DFT results

At the HSE06+SOC level, LaCuZnP₂ (lanthanum copper zinc phosphide) (space group No. 156) shows an intrinsic S at T = 300 K (DOS scattering model) of 230 μV K⁻¹, an intrinsic S at T = 600 K (DOS scattering model) of 64 μV K⁻¹ and an intrinsic S at T = 900 K (DOS scattering model) of 26 μV K⁻¹. At the r²SCAN level, Hg(IO3)2 (space group P21) (remark: signs depend on the cell's orientation) shows a second-order nonlinear coefficient d22 of -6.10 pm/V, a second-order nonlinear coefficient d23 of -5.09 pm/V, a second-order nonlinear coefficient d16 of -4.80 pm/V and a second-order nonlinear coefficient d14 of -1.78 pm/V. At the r²SCAN+rVV10 level, CsSnAsBr6 (space group P312) shows an effective mass of holes in the a–b plane of 17 m0 and a hole mass parallel to the c-axis of 23 m0. According to r²SCAN, Gd₂RuO₆ (gadolinium ruthenium oxide) (space group No. 15) has a magnetic moment per atom of 0.00 Bohr magnetons per atom. Experimentally, LaNbO4 (C2/c) has a volume of 13.85 Å³/atom (diffraction). According to HISS, fergusonite lanthanum niobate (space group No. 15) has a volume per atom of 13.7 Å3/atom. According to r²SCAN+SOC, Au₃ScO₆ (gold scandium oxide) (space group No. 2) (remark: The undoped crystal's own electrons and holes change the coefficient by 10 μV/K or more up to 10¹⁸ per cm³ at 900 K, and the second set's often at heavier doping and lower temperature too. Those values hang on the gap, and on giving electrons and holes the same relaxation time. r2SCAN usually makes a gap too narrow. HSE06 gives these bands a gap of 2.52 eV) has a thermoelectric power of the undoped crystal at 600 K of -131 μV K⁻¹ and a thermoelectric power of the undoped crystal at 900 K of -153 μV K⁻¹. At the PET-OMat-S (machine-learned potential) level, substitutional Sc on the Co site (Sc_Co) in fct CoPt (1 out of 16) shows a ΔE_sub of -2.35 eV. At the MACE-MPA-0 (machine-learned potential) level, the Fe-Pt compound FePt₃ (space group No. 166) (keeping the MoPt₃ lattice) shows a bulk modulus of 197 GPa. At the EAM (force field) level, the Mo-Ag compound Mo₅Ag (space group No. 12) shows a bulk modulus of 195 GPa. According to r²SCAN+U, Y₄CoCr₃O₁₂ (yttrium cobalt chromium oxide) (space group No. 2) has a me* of 3.50 m0. At the HSE06 level, the Ir-Pt-Co compound Ir₃PtCo₂ (space group No. 156) (remark: doubtful: the cells may be in different spin or electronic states, so their differences needn't come from the stated change) shows a magnetic moment per atom of 0.78 Bohr magnetons per atom. According to r²SCAN+U, Na2Mn3Cl8 (space group R-3m) has a largest magnetic moment from the spin density integrated over an atomic sphere of 4.51 μ_B.